crystal  space group  system  method  remark  result  experiment
La3AlTiS7  P63, hexagonal  -  r²SCAN  -  mean electron mass 1.50 electron masses  -
Ta2AuAl(101) surface  I4/mmm, tetragonal  Ta-terminated, with Al beneath  r²SCAN  -  work function 3.1 eV  -
Cd0.938Pd0.062Se  P63mc, hexagonal  random mixed crystal  r2SCAN+rVV10  -  mixing energy 29.1 meV/atom; interaction parameter 0.994 eV per shared site; net spin moment 0.03 μB/atom; density 5.70 g/cm³; volume above Vegard's law -0.5 %  -
Er5Si4  Pnma  -  r²SCAN  -  mean Bader basin volume (Er) 17.4 Å³; mean Bader basin volume (Si) 28.4 Å³  -
β-Ga2O3  C2/m  Al on Ga's site next to Zr on Ga's site  HSE  -  binding energy (positive if they attract) (Al_Ga(0) + Zr_Ga(+1) → Al_Ga–Zr_Ga(+1)) 0.03 eV  -
KRuHCl6  P-1, triclinic  -  r2SCAN+rVV10 shifted to the HSE06 gap  -  refractive index at long wavelengths 2.12; electronic permittivity 4.51; birefringence at long wavelengths 0.296; birefringence at 589 nm 1.611; onset of direct absorption at 1 per μm 1.71 eV; calculated onset above band gap 0.07 eV  -
NbWNi6  Pmm2, orthorhombic  -  r²SCAN  -  mean Bader charge (Nb) 1.30 e; mean Bader charge (W) 0.82 e; mean Bader charge (Ni) -0.35 e  -
K2CoV2O7  P-421m  -  r2SCAN+U  the magnetic order is undecided  net moment 0.2 μB per atom  -
calcium zinc oxysulfide  P63mc, hexagonal  r²SCAN-relaxed geometry  HISS  -  calculated least direct gap 4.65 eV  band gap = 3.7 eV (experimental value quoted from Sambrook et al. 2007)
BN  Fmm2  -  r2SCAN+rVV10  -  electron mass within layers 0.40 m_e; electron density of states mass 0.70 m_e; effective density of conduction states at 300 K 1.5e+19 per cm³; hole mass 0.93 m_e; hole mass within layers 0.74 m_e; hole density of states mass 1.6 m_e  -
BaMgAgGa  R3m, rhombohedral  at 6 GPa  GGA-PBEsol  -  volume 24 Å³ per atom  -
Sm4N2S3  C2/m  -  r²SCAN  -  rms displacement along one axis at 0 K (Sm) 0.033 Å; rms displacement along one axis at 0 K (N) 0.055 Å; rms displacement along one axis at 0 K (S) 0.052 Å  -
CaScS2  R-3m  -  r²SCAN  -  shear modulus 57.1 GPa; Young's modulus 139 GPa; Poisson ratio 0.22; density 3.10 g/cm³; hydrostatic bulk modulus 81.7 GPa; universal anisotropy index 0.57  -
Zr2N2Te  P63/mmc  at 10 GPa  r²SCAN  -  volume 16 Å³ per atom  -
silicon carbide  P3m1, trigonal  vacant carbon site, Wyckoff position 1c at (2/3, 1/3, 0.95)  r2SCAN with HSE06 band edges  -  zero phonon line (hole capture at charge +1) 1.62 eV; relaxation energy (hole capture at charge +1) 0.62 eV; mean phonon energy (hole capture at charge +1) 61 meV; lower bound on the Huang Rhys factor (hole capture at charge +1) 10.1; classical barrier to nonradiative capture (hole capture at charge +1) 0.41 eV; emission peak if radiative (hole capture at charge +1) 1.01 eV  -
Ca3V2O3S4  P63, hexagonal  -  r²SCAN  -  energy above hull 28 meV/atom; cohesive energy 5.33 eV/atom; density 3.09 g/cm³  -
RbNaAsH  P3m1, trigonal  -  r2SCAN+rVV10  -  distance to the next valence band 0.00 eV  -
β-Al1.5In0.5O3/β-AlGaO3 interface grown on β-AlGaO3(010)  -  -  a dielectric-dependent hybrid + SOC  this method failed a lab check: barrier for holes  hole barrier from the first layer into the second -0.237 eV  -
Fe4Pt3Pd  Pmmm, orthorhombic  -  GGA-PBEsol  -  lowest optical phonon at the zone centre (negative if imaginary) 86.80 cm⁻¹  -
orthorhombic Fe3Al2Si4(021) covered by cubic MgAg(100)  -  -  r2SCAN+rVV10  -  work of separation 2.29 J/m²; shortest distance across 2.50 Å; contact potential -0.147 eV  -
Ni4ZnIn  C2/m  -  r²SCAN  -  permittivity at 633 nm (ε1) -5.4; permittivity at 633 nm (ε2) 13  -
Hf4NbN5  I4/m, tetragonal  -  r²SCAN  -  elastic constant (C16) 65.4 GPa  -
marcasite-type nickel diselenide  -  -  r²SCAN  -  rms displacement along one axis at 0 K (Ni) 0.045 Å; rms displacement along one axis at 0 K (Se) 0.039 Å  -
Sc4BSeS2  I-4m2, tetragonal  -  r²SCAN  -  interband ε2 (0.5 eV) 11; interband ε2 (0.75 eV) 6.5; interband ε2 (1 eV) 11; interband ε2 (1.25 eV) 15; interband ε2 (1.5 eV) 12; interband ε2 (2 eV) 8.2  -
YRu2BC  Cmcm  -  r²SCAN  -  resistivity times mean free path along worst axis 20.5 ×10⁻¹⁶ Ω m²  -
TiTaW  P3m1, trigonal  -  HSE  -  density of states within about 0.2 eV of the Fermi level 0.708 states/eV per atom; mean Fermi velocity 4.275 10⁵ m/s  -
pyrite-type PdSb2(100) covered by β-Mo2N(001)  -  -  r2SCAN+rVV10  -  work of separation 1.76 J/m²; shortest distance across 2.68 Å; contact potential -0.83 eV  -
Pd3CuGa2(110) surface  P4/mmm, tetragonal  thickness t = 4.4 Å  r²SCAN  -  mean distance to the nearest neighbour 2.577 Å; distance between the film's outermost nuclei 2.440 Å; shortest distance between two atoms 2.547 Å  -
LiLuCu2F8  I422  -  r2SCAN+U  -  field gradient Vzz (Li) 0.03 ×10²¹ V/m²; field gradient's asymmetry (Li) 0.00; quadrupole coupling size (Li) 0.029 MHz; highest NQR line (Li) 0.014 MHz; field gradient Vzz (Lu) 9.22 ×10²¹ V/m²; field gradient's asymmetry (Lu) 0.00  -
Sr2N2I  C2/c, monoclinic  -  r²SCAN  -  volume 23 Å³ per atom  -
BaAg4  Fmmm, orthorhombic  -  r²SCAN  -  unscreened plasma energy of free electrons 4.14 eV; least unscreened plasma energy over polarisations 2.88 eV; lowest plasmon 7.35 eV; plasmonic quality −ε1/ε2 at 633 nm 0.46; sunlight absorbed by an opaque piece 33 %; daylight through a 10 nm film 33 %  -
ordered Ge0.5Si0.5  P-3m1, trigonal  -  r²SCAN  -  rms displacement along one axis at 0 K (Ge) 0.040 Å; rms displacement along one axis at 0 K (Si) 0.049 Å  -